Calculated properties

tetragonal In5 La1 Rh1 in P4/mmm by PBEsol with the coupling to phonons -> linear specific heat coefficient 6.94 mJ/(mol K²); vs lab value: Sommerfeld coefficient = 5.698 mJ/(mol K²) (from the heat capacity)